Al$_{6}$Se$_{5}$S (space group P3m1), under 1.5 GPa / HSE06+D3 / calculated direct band gap 3.140 eV / m$_{h}$* (harmonic average over directions) 0.446 m0
BeZn$_{3}$Se$_{4}$ (space group R3m), (11$\bar{2}$0) face, 7.8 Å thick / r2SCAN+rVV10 / calculated direct band gap 2.745 eV
InBAl$_{3}$N$_{5}$ (space group R3m) / DFT (PBEsol) / calculated direct band gap 1.091 eV
HgAlSF (space group P3m1) / HSE06+D3 / calculated direct band gap 2.211 eV
Li$_{3}$SiF$_{7}$ (space group Cm) / GW (G0W0@r2SCAN) / calculated direct band gap 12.30 eV
HfZrSnS$_{6}$ (space group P312) / HSE12s / calculated direct band gap 1.729 eV
Cs$_{2}$AgBiBr$_{6}$ double perovskite, under 1.5 GPa / DFT (PBEsol) / calculated direct band gap 2.238 eV; vs experiment: Cs2AgBiBr6 (Fm-3m): smallest direct gap 2.5 eV (film, optical absorption)
Na2CdGeSe4 (space group I-42m) / MGGAC / calculated direct band gap 2.409 eV
Nb$_{2}$Co$_{2}$GaAs (space group I$\bar{4}$2d), in the unit cell of Nb$_{2}$Co$_{2}$GaSb / TM / calculated direct band gap 0.754 eV
SbAlI$_{6}$ (space group C2/m) / HSE06+D3 / calculated direct band gap 2.896 eV
V$_{2}$O$_{5}$ (space group Pmma), in the unit cell of Ta$_{2}$O$_{5}$ / mTASK (remark: doubtful: the gap is so narrow that the bands may be crossed or inverted) / calculated direct band gap 0.447 eV; vs experiment: unstrained V2O5 (Pmmn): smallest direct gap 2.3 eV (powder, diffuse reflectance)
Cs$_{2}$Al$_{2}$P$_{2}$S (space group C2/m) / HISS+SOC / calculated direct band gap 3.149 eV / m$_{h}$* (harmonic average over directions) 0.628 m0
Ba4Li3AgP4 (space group Imm2) / DFT (PBEsol) / calculated direct band gap 0.877 eV
Ti$_{3}$PtSe$_{8}$ (space group P$\bar{3}$m1), in the unit cell of Hf$_{3}$PtSe$_{8}$ / HSE06+D3(BJ) (remark: doubtful: the gap is so narrow that the bands may be crossed or inverted) / calculated direct band gap 0.358 eV
Si3GeS8 (space group I-42m) / TASK / calculated direct band gap 2.325 eV
Cs$_{2}$GaCl$_{5}$ (space group I4mm), in the unit cell of Cs$_{2}$InCl$_{5}$ / DD-r2SCANH / calculated direct band gap 7.315 eV
Ca$_{2}$AlBiO$_{6}$ (space group I4/m) / r2SCANh / calculated direct band gap 2.878 eV
Ga6PAs5 (space group C2), +3% uniaxial strain along [100], other dimensions held / DD-RSH-CAM / calculated direct band gap 1.226 eV
La$_{2}$MoO$_{6}$ (space group I$\bar{4}$2m), under 6 GPa / r2SCANh / calculated direct band gap 4.788 eV / median optical transition energy 9.304 eV; vs experiment: La2MoO6 (I-42m) at ambient pressure: band gap 3.65 eV (powder, absorption edge from reflection spectrum)
BaKBiTe$_{3}$ (space group P2$_{1}$/m) / hybrid DFT (HSE06) / calculated direct band gap 1.992 eV
Cu$_{2}$HgGeS$_{2}$Te$_{2}$ (space group C2) / HISS / calculated direct band gap 1.184 eV
InAl$_{2}$PAs$_{2}$ (space group Imm2) / hybrid DFT (HSE06) / calculated direct band gap 2.391 eV
InGa5AlAs7 (space group R3m) / DFT (PBEsol) (remark: doubtful: the gap is so narrow that the bands may be crossed or inverted) / calculated direct band gap 0.131 eV
Cs$_{2}$Li$_{4}$WO$_{6}$ (space group P$\bar{3}$m1) / DD-PBE0 / calculated direct band gap 5.530 eV
InAlO$_{3}$ (space group R32) / DFT (r2SCAN) / calculated direct band gap 3.559 eV
Mg$_{2}$SnGeS$_{6}$ (space group R3) / HSE12s / calculated direct band gap 2.321 eV
N$_{2}$S$_{3}$Cl$_{2}$ (space group P2$_{1}$) / HSE06+D3 / calculated direct band gap 2.946 eV / m$_{h}$* (harmonic average over directions) 2.088 m0